Crystal & Space group & Case & Functional & Remark & Result & experiment \\
\hline
As2 U1 & Pnma, no. 62 & - & r2SCAN & - & energy above the convex hull 40 meV atom⁻¹; crystal binding energy relative to isolated atoms 4.58 eV/atom; density of states at the Fermi energy 0.36 per eV per atom; bare electronic specific heat coefficient γ 2.55 mJ/(mol K²); density 9.69 g/cm³; energy of formation including the spin-orbit interaction -0.861 eV/atom & As2 U1 (P4/nmm): Sommerfeld coefficient 11.7 mJ/(mol K²) (at low temperatures, from the heat capacity, on a single crystal), formation enthalpy -252 kJ/mol (298 K) \\
Ag4 Al7 & Cm, no. 8 & - & r2SCAN & - & energy above the convex hull 61 meV atom⁻¹; crystal binding energy relative to isolated atoms 3.30 eV/atom; density of states at the Fermi energy 0.30 per eV per atom; bare electronic specific heat coefficient γ 7.7 mJ/(mol K²); density 5.69 g/cm³ & - \\
F12 O1 Tl2 Zr3 & R$\bar{3}$m, no. 166 & - & r2SCAN & - & isochoric molar heat capacity at 50 K 88 J/(mol K); isochoric molar heat capacity at 100 K 191 J/(mol K); isochoric molar heat capacity at 200 K 322 J/(mol K); isochoric molar heat capacity at 298 K 380 J/(mol K); isochoric molar heat capacity at 600 K 428 J/(mol K); isochoric molar heat capacity at 1000 K 441 J/(mol K) & - \\
B2 C1 Se1 & I$\bar{4}$2d, no. 122 & - & PBEsol & - & lowest q = 0 optical phonon frequency ν$_{opt}$ (minus sign if imaginary) 239.1 cm^-1; mean linear expansion coefficient α at room temperature 3.736 ppm/°C; linear thermal expansivity normal to the c-axis at room temperature 4.487 ppm/°C; linear thermal expansion coefficient parallel to the c axis at room temperature 2.236 ppm/°C; Gruneisen gamma at room temperature 0.920; isobaric heat capacity C$_{p}$ at room temperature 57.12 J/(mol K) & - \\
Ag1 Hg1 La4 Ni8 Sb6 & I$\bar{4}$2m, no. 121 & - & PBEsol+DMFT & - & Sommerfeld coefficient γ 25.18 mJ/(mol K²) & - \\
Cl6 K1 Rb2 Tl3 & C2/m, no. 12 & - & r²SCAN+rVV10 & - & S$_{vib}$(50 K) 139 J/(mol K); S$_{vib}$(100 K) 293 J/(mol K); S$_{vib}$(200 K) 484 J/(mol K); S$_{vib}$(298 K) 599 J/(mol K); S$_{vib}$(600 K) 806 J/(mol K); S$_{vib}$(1000 K) 959 J/(mol K) & - \\
BaPdAs & P-6m2 & - & PBEsol+DMFT & - & Sommerfeld coefficient γ 3.312 mJ/(mol K²) & - \\
Ir1 Ru5 & Cm, no. 8 & - & r2SCAN & - & energy above the convex hull 6 meV atom⁻¹; crystal binding energy relative to isolated atoms 6.47 eV/atom; density of states at the Fermi energy 0.76 per eV per atom; bare electronic specific heat coefficient γ 10.68 mJ/(mol K²); density 14.19 g/cm³; energy of formation including the spin-orbit interaction -0.034 eV/atom & - \\
Ba6 F1 O5 & C2/m, no. 12 & - & r2SCAN & - & S$_{vib}$(50 K) 52 J/(mol K); S$_{vib}$(100 K) 154 J/(mol K); S$_{vib}$(200 K) 317 J/(mol K); S$_{vib}$(298 K) 426 J/(mol K); S$_{vib}$(600 K) 629 J/(mol K); S$_{vib}$(1000 K) 780 J/(mol K) & - \\
Al3 La2 Pt1 & R$\bar{3}$m, no. 166 & - & r2SCAN & - & energy above the convex hull 50 meV atom⁻¹; crystal binding energy relative to isolated atoms 4.84 eV/atom; density of states at the Fermi energy 0.46 per eV per atom; bare electronic specific heat coefficient γ 6.54 mJ/(mol K²); density 7.24 g/cm³; energy of formation including the spin-orbit interaction -0.778 eV/atom & - \\
Co1 La3 Sn1 & P$\bar{1}$, no. 2 & - & r2SCAN & - & energy above the convex hull 67 meV atom⁻¹; crystal binding energy relative to isolated atoms 4.38 eV/atom; density of states at the Fermi energy 0.81 per eV per atom; bare electronic specific heat coefficient γ 9.50 mJ/(mol K²); density 6.82 g/cm³; energy of formation including the spin-orbit interaction -0.423 eV/atom & - \\
otavite (CdCO$_{3}$) & - & at 1.5 gigapascals & PBEsol & - & lowest q = 0 optical phonon frequency ν$_{opt}$ (minus sign if imaginary) 84.33 cm^-1; mean linear expansion coefficient α at room temperature 7.222 ppm/°C; Gruneisen gamma at room temperature 0.932; isobaric heat capacity C$_{p}$ at room temperature 81.35 J/(mol K); S(298.15 K) 96.95 J/(mol K) & CdCO3 (G0_2 (calcite type), R-3c) at ambient pressure: heat capacity 82.39 J/(mol K) (298.15 K); CdCO3 (R-3c) at ambient pressure: standard entropy 105 J/(mol K) (298 K); CdCO3 (calcite type, R-3c) at ambient pressure: linear thermal expansion coefficient 18.98 10⁻⁶/K (along c, 298 K) \\
Fe1 Hf1 Ru1 Ti1 & P4mm, no. 99 & - & r2SCAN & - & energy above the convex hull 67 meV atom⁻¹; crystal binding energy relative to isolated atoms 5.98 eV/atom; density of states at the Fermi energy 0.28 per eV per atom; bare electronic specific heat coefficient γ 2.60 mJ/(mol K²); density 10.6 g/cm³; energy of formation including the spin-orbit interaction -0.485 eV/atom & - \\
Ba1 Ge2 Ni2 & Cmcm, no. 63 & - & r2SCAN & - & energy above the convex hull 0.0 meV atom⁻¹; crystal binding energy relative to isolated atoms 4.34 eV/atom; density of states at the Fermi energy 0.32 per eV per atom; bare electronic specific heat coefficient γ 3.75 mJ/(mol K²); density 6.47 g/cm³ & - \\
Cu3SbSe4 & I-42m & - & r2SCAN & - & isochoric molar heat capacity at 50 K 78.4 J/(mol K); isochoric molar heat capacity at 100 K 144.0 J/(mol K); isochoric molar heat capacity at 200 K 182.4 J/(mol K); isochoric molar heat capacity at 298 K 191.2 J/(mol K); isochoric molar heat capacity at 600 K 197.6 J/(mol K); isochoric molar heat capacity at 1000 K 199.2 J/(mol K) & heat capacity 201 J/(mol K) (298 K) \\
Ba2 Cu5 La1 S6 & C2/m, no. 12 & - & r2SCAN & - & S$_{vib}$(50 K) 67 J/(mol K); S$_{vib}$(100 K) 190 J/(mol K); S$_{vib}$(200 K) 379 J/(mol K); S$_{vib}$(298 K) 507 J/(mol K); S$_{vib}$(600 K) 743 J/(mol K); S$_{vib}$(1000 K) 920 J/(mol K) & - \\
melt-quenched amorphous Zr$_{19}$Hf$_{14.3}$O$_{66.7}$ & - & - & r²SCAN+rVV10 & a learned potential made the glass & vibrational entropy (300 K) 2.35 k_B per atom; E$_{ZPE}$ 67.8 meV atom⁻¹ & - \\
Li1 Mn1 Ru2 & R$\bar{3}$m, no. 166 & at 3 gigapascals & PBEsol+DMFT & - & Sommerfeld coefficient γ 22.244 mJ/(mol K²) & - \\
melt-quenched amorphous AgSe$_{3}$ & - & - & r²SCAN+rVV10 & a learned potential made the glass & vibrational entropy (300 K) 5.50 k_B per atom; E$_{ZPE}$ 21.5 meV atom⁻¹ & - \\
S8 V7 & C2, no. 5 & - & r2SCAN & - & energy above the convex hull 23 meV atom⁻¹; crystal binding energy relative to isolated atoms 5.04 eV/atom; density of states at the Fermi energy 0.78 per eV per atom; bare electronic specific heat coefficient γ 27.6 mJ/(mol K²); density 4.21 g/cm³ & S8 V7 (eliopoulosite, P3221): density 4.545 g/cm³ (single crystal, natural, about 6% Ni, Fe, Co, Mo for V, X-ray density) \\
SrS2O7 & P-1 & - & r2SCAN & - & S$_{vib}$(50 K) 41 J/(mol K); S$_{vib}$(100 K) 88 J/(mol K); S$_{vib}$(200 K) 162 J/(mol K); S$_{vib}$(298 K) 220 J/(mol K); S$_{vib}$(600 K) 351 J/(mol K); S$_{vib}$(1000 K) 465 J/(mol K) & - \\
TiZnGa & P63/mmc & - & PBEsol+DMFT & - & Sommerfeld coefficient γ 3.642 mJ/(mol K²) & - \\
Ag5 Nb1 & P4/mmm, no. 123 & - & PBEsol+DMFT & - & Sommerfeld coefficient γ 7.698 mJ/(mol K²) & - \\
Ir3 Nb1 & R$\bar{3}$m, no. 166 & - & r2SCAN & - & mean linear expansion coefficient α at room temperature 6.247 ppm/°C; Gruneisen gamma at room temperature 2.387; isobaric heat capacity C$_{p}$ at room temperature 97.24 J/(mol K); S(298.15 K) 134.24 J/(mol K) & - \\
Hf2 Nb3 Ti2 & R$\bar{3}$m, no. 166 & - & r2SCAN & - & energy above the convex hull 83 meV atom⁻¹; crystal binding energy relative to isolated atoms 5.84 eV/atom; density of states at the Fermi energy 1.25 per eV per atom; bare electronic specific heat coefficient γ 20.65 mJ/(mol K²); density 9.09 g/cm³; energy of formation including the spin-orbit interaction 0.070 eV/atom & - \\
Rb2KAs2 & C2/c & - & r²SCAN+rVV10 & - & energy above the convex hull 65 meV atom⁻¹; crystal binding energy relative to isolated atoms 2.22 eV/atom; density of states at the Fermi energy 0.64 per eV per atom; bare electronic specific heat coefficient γ 7.55 mJ/(mol K²); density 3.29 g/cm³ & - \\
Ba2FeNbO6 & Fm-3m & - & r²SCAN+U & - & isochoric molar heat capacity at 50 K 36 J/(mol K); isochoric molar heat capacity at 100 K 96 J/(mol K); isochoric molar heat capacity at 200 K 171 J/(mol K); isochoric molar heat capacity at 298 K 205 J/(mol K); isochoric molar heat capacity at 600 K 236 J/(mol K); isochoric molar heat capacity at 1000 K 244 J/(mol K) & - \\
Al1 Ru1 Sc1 & I4mm, no. 107 & - & r2SCAN & - & energy above the convex hull 3 meV atom⁻¹; crystal binding energy relative to isolated atoms 5.33 eV/atom; density of states at the Fermi energy 0.05 per eV per atom; bare electronic specific heat coefficient γ 0.33 mJ/(mol K²); density 5.85 g/cm³ & - \\
Cu7In3 with Ag on 8 of 28 Cu sites & - & - & r2SCAN & - & volume change on formation from the elements -8.17 %; heat of formation -0.0205 eV/atom; energy relative to competing phases 0.0224 eV/atom & - \\
Ba2GeSi & P21/m & - & r2SCAN & - & energy above the convex hull 6 meV atom⁻¹; crystal binding energy relative to isolated atoms 3.77 eV/atom; density of states at the Fermi energy 0.23 per eV per atom; bare electronic specific heat coefficient γ 2.16 mJ/(mol K²); density 4.82 g/cm³ & - \\
a-CaZrSiB (atomic ratio Ca:Zr:Si:B = 54:7:15:24) & - & - & r2SCAN & a learned potential made the glass & DOS at E$_{F}$ 0.56 per eV per atom; γ$_{bare}$ 1.6 ×10⁻⁴ k_B/K per atom & - \\
Mg1 O6 Os1 Sr2 & I4/m, no. 87 & - & r²SCAN, harmonic, at constant volume & - & r²SCAN-calculated harmonic lattice heat capacity C$_{v}$ at 298 K 199 J/(mol K) & - \\